Calculated properties

1. rhombohedral Ca3Au4In (R-3m, rhombohedral): r²SCAN energy above hull 56 meV/atom, cohesive energy 3.53 eV/atom, states at Fermi level 0.40 per eV per atom, unenhanced Sommerfeld coefficient 7.52 mJ/(mol K²), density 9.44 g/cm³, formation energy with spin-orbit coupling -0.733 eV/atom
2. Al4AsSb3 (P-4m2): r²SCAN lowest optical phonon at the zone centre (negative if imaginary) 63.34 cm⁻¹, mean linear thermal expansion coefficient at 300 K 4.682 10⁻⁶/K, mean Grüneisen parameter at 300 K 0.623, heat capacity at constant pressure at 300 K 181.04 J/(mol K), entropy at 298.15 K 246.96 J/(mol K)
3. orthorhombic Sc2InN2 (Pmmn, orthorhombic): PET-MAD, harmonic, on a structure that the potential relaxed and DFT didn't ratio of the lowest phonon gap's upper edge to its lower (1 if there is no gap) by a learned potential 1, zero-point energy by a learned potential 58.5 meV per atom, vibrational entropy at 298 K by a learned potential 119.0 J/(mol K)
4. tetragonal TaW2Mo2 (I4/mmm, tetragonal): PBEsol+DMFT electronic heat capacity coefficient γ 4.205 mJ/(mol K²)
5. monoclinic LiSnI4 (C2/m, monoclinic): r2SCAN+rVV10 energy above hull 35 meV/atom, cohesive energy 2.54 eV/atom, states at Fermi level 0.64 per eV per atom, unenhanced Sommerfeld coefficient 9.00 mJ/(mol K²), density 4.97 g/cm³, formation energy with spin-orbit coupling -0.710 eV/atom
6. rhombohedral K2Zr(IO3)6 (R-3, rhombohedral): r²SCAN vibrational entropy (50 K) 78 J/(mol K), vibrational entropy (100 K) 227 J/(mol K), vibrational entropy (200 K) 478 J/(mol K), vibrational entropy (298 K) 672 J/(mol K), vibrational entropy (600 K) 1080 J/(mol K), vibrational entropy (1000 K) 1409 J/(mol K)
7. triclinic NaAg2NpCl8 (P-1, triclinic): r2SCAN+rVV10 energy above hull 59 meV/atom, cohesive energy 3.39 eV/atom, states at Fermi level 0.28 per eV per atom, unenhanced Sommerfeld coefficient 7.8 mJ/(mol K²), density 4.07 g/cm³, formation energy with spin-orbit coupling -1.484 eV/atom
8. monoclinic Bi2In4S9 (P2_1/m, monoclinic): r2SCAN+rVV10 vibrational entropy (50 K) 80 J/(mol K), vibrational entropy (100 K) 194 J/(mol K), vibrational entropy (200 K) 384 J/(mol K), vibrational entropy (298 K) 516 J/(mol K), vibrational entropy (600 K) 766 J/(mol K), vibrational entropy (1000 K) 956 J/(mol K)
9. tetragonal LaRhBi2 (I4/mmm, tetragonal): r2SCAN+rVV10 energy above hull 31 meV/atom, cohesive energy 4.51 eV/atom, states at Fermi level 0.65 per eV per atom, unenhanced Sommerfeld coefficient 6.12 mJ/(mol K²), density 10.32 g/cm³, formation energy with spin-orbit coupling -0.700 eV/atom
10. CsFeRuAs2 (I-4m2): r²SCAN energy above hull 42 meV/atom, cohesive energy 3.88 eV/atom, states at Fermi level 0.38 per eV per atom, unenhanced Sommerfeld coefficient 4.45 mJ/(mol K²), density 6.25 g/cm³
11. L12 ScRh3: PBEsol+DMFT electronic heat capacity coefficient γ 9.996 mJ/(mol K²)
12. AgV2Br6 (P-31m): r2SCAN+U+rVV10 energy above hull 27 meV/atom, states at Fermi level 0.42 per eV per atom, unenhanced Sommerfeld coefficient 8.91 mJ/(mol K²), density 4.94 g/cm³
13. orthorhombic Sr3Ag4Si4 (Immm, orthorhombic): r²SCAN energy above hull 82 meV/atom, cohesive energy 3.57 eV/atom, states at Fermi level 0.41 per eV per atom, unenhanced Sommerfeld coefficient 10.6 mJ/(mol K²), density 5.34 g/cm³
14. Sr2CuIn8 (P4/mmm): r²SCAN energy above hull 79 meV/atom, cohesive energy 2.72 eV/atom, states at Fermi level 0.52 per eV per atom, unenhanced Sommerfeld coefficient 13.4 mJ/(mol K²), density 6.73 g/cm³
15. rhombohedral CoAgCu3 (R3m, rhombohedral), -3% biaxial strain in (0001), no Poisson relaxation: PBEsol+DMFT electronic heat capacity coefficient γ 30.770 mJ/(mol K²)
16. tetragonal SrPt2SnGe (P4/nmm, tetragonal): r²SCAN energy above hull 5 meV/atom, cohesive energy 4.91 eV/atom, states at Fermi level 0.41 per eV per atom, unenhanced Sommerfeld coefficient 4.85 mJ/(mol K²), density 10.46 g/cm³, formation energy with spin-orbit coupling -0.827 eV/atom
17. hexagonal La3AgGeS7 (P6_3, hexagonal), element: Ag: r2SCAN, harmonic ratio of the lowest phonon gap's upper edge to its lower (1 if there is no gap) by r2SCAN 1.22, zero-point energy by r2SCAN 34.9 meV per atom, vibrational entropy at 298 K by r2SCAN 388 J/(mol K), mean frequency of Ag's vibrations by r2SCAN 106 cm⁻¹, mean force constant of Ag by r2SCAN 98 N/m, root-mean-square displacement of Ag along one axis at 0 K by r2SCAN 0.0439 Å
18. Nb5Ru (Cmmm): r²SCAN energy above hull 0.0 meV/atom, cohesive energy 6.59 eV/atom, states at Fermi level 0.65 per eV per atom, unenhanced Sommerfeld coefficient 9.18 mJ/(mol K²), density 9.15 g/cm³
19. InBS2 (R-3m): r²SCAN isochoric heat capacity (50 K) 28.8 J/(mol K), isochoric heat capacity (100 K) 46.0 J/(mol K), isochoric heat capacity (200 K) 68.0 J/(mol K), isochoric heat capacity (298 K) 80.4 J/(mol K), isochoric heat capacity (600 K) 93.6 J/(mol K), isochoric heat capacity (1000 K) 97.2 J/(mol K)
20. orthorhombic BaPd3In5 (Cmcm, orthorhombic): r²SCAN energy above hull 53 meV/atom, cohesive energy 3.49 eV/atom, states at Fermi level 0.42 per eV per atom, unenhanced Sommerfeld coefficient 8.91 mJ/(mol K²), density 7.91 g/cm³
21. hexagonal Ce2ReAl3 (P6_3/mmc, hexagonal): r²SCAN energy above hull 0.0 meV/atom, cohesive energy 4.81 eV/atom, states at Fermi level 0.72 per eV per atom, unenhanced Sommerfeld coefficient 10.14 mJ/(mol K²), density 7.59 g/cm³, formation energy with spin-orbit coupling -0.423 eV/atom
22. orthorhombic V12CoGe3 (Pmmm, orthorhombic): r²SCAN energy above hull 14 meV/atom, cohesive energy 4.84 eV/atom, states at Fermi level 1.04 per eV per atom, unenhanced Sommerfeld coefficient 39.0 mJ/(mol K²), density 7.07 g/cm³
23. tetragonal Ho12Pt7In (I4/mcm, tetragonal): r²SCAN (remark: 4f levels left out) energy above hull 0.0 meV/atom, states at Fermi level 0.60 per eV per atom, unenhanced Sommerfeld coefficient 28.0 mJ/(mol K²), density 12.15 g/cm³, formation energy with spin-orbit coupling -1.131 eV/atom
24. cubic V12PbAs3 (Fm-3, cubic), cell parameters taken from V12GeAs3: PBEsol+DMFT electronic heat capacity coefficient γ 30.85 mJ/(mol K²)
25. trigonal PdCo2NiGe2 (P3m1, trigonal), (11-20) slab, film thickness 4.0 Å: PBEsol+DMFT electronic heat capacity coefficient γ 61.14 mJ/(mol K²)
26. CaYSe2 (P4/mmm): r²SCAN energy above hull 20 meV/atom, cohesive energy 4.96 eV/atom, states at Fermi level 0.29 per eV per atom, unenhanced Sommerfeld coefficient 2.76 mJ/(mol K²), density 4.83 g/cm³
27. YCu4Al2 (I4/mmm): r²SCAN energy above hull 19 meV/atom, cohesive energy 4.21 eV/atom, states at Fermi level 0.37 per eV per atom, unenhanced Sommerfeld coefficient 6.09 mJ/(mol K²), density 6.40 g/cm³
28. YMgNi4 (F-43m): r²SCAN energy above hull 0.0 meV/atom, cohesive energy 4.41 eV/atom, states at Fermi level 0.60 per eV per atom, unenhanced Sommerfeld coefficient 8.52 mJ/(mol K²), density 6.90 g/cm³
29. monoclinic Mn3Pt7 (C2/m, monoclinic): r²SCAN energy above hull 21 meV/atom, cohesive energy 5.49 eV/atom, states at Fermi level 0.66 per eV per atom, unenhanced Sommerfeld coefficient 15.6 mJ/(mol K²), density 17 g/cm³, formation energy with spin-orbit coupling -0.521 eV/atom
30. trigonal Pd2Ga3 (P-3m1, trigonal): r²SCAN energy above hull 0.0 meV/atom, cohesive energy 3.88 eV/atom, states at Fermi level 0.28 per eV per atom, unenhanced Sommerfeld coefficient 3.25 mJ/(mol K²), density 8.64 g/cm³
31. stishovite (SiO2): PET-OMAD-S (machine-learned potential) lowest optical phonon at the zone centre (negative if imaginary) 187.3 cm⁻¹, mean linear thermal expansion coefficient at 300 K 4.436 10⁻⁶/K, thermal expansion coefficient across the c axis at 300 K 6.110 10⁻⁶/K, thermal expansion coefficient along the c axis at 300 K 1.088 10⁻⁶/K, mean Grüneisen parameter at 300 K 1.222, heat capacity at constant pressure at 300 K 42.84 J/(mol K) [measured: linear thermal expansion coefficient = 8 10⁻⁶/K (stishovite, along a, 291 to 773 K), linear thermal expansion coefficient = 7.8 10⁻⁶/K (stishovite, along a, 300 K), linear thermal expansion coefficient = 4.1 10⁻⁶/K (stishovite, along c, 298 to 673 K), Grüneisen parameter = 1.35 (stishovite, 298 K), heat capacity = 42.99 J/(mol K) (298.15 K, evaluated compilation)]
32. orthorhombic Y2Co3Al9 (Cmcm, orthorhombic): r²SCAN isochoric heat capacity (50 K) 38 J/(mol K), isochoric heat capacity (100 K) 144 J/(mol K), isochoric heat capacity (200 K) 266 J/(mol K), isochoric heat capacity (298 K) 307 J/(mol K), isochoric heat capacity (600 K) 337 J/(mol K), isochoric heat capacity (1000 K) 344 J/(mol K)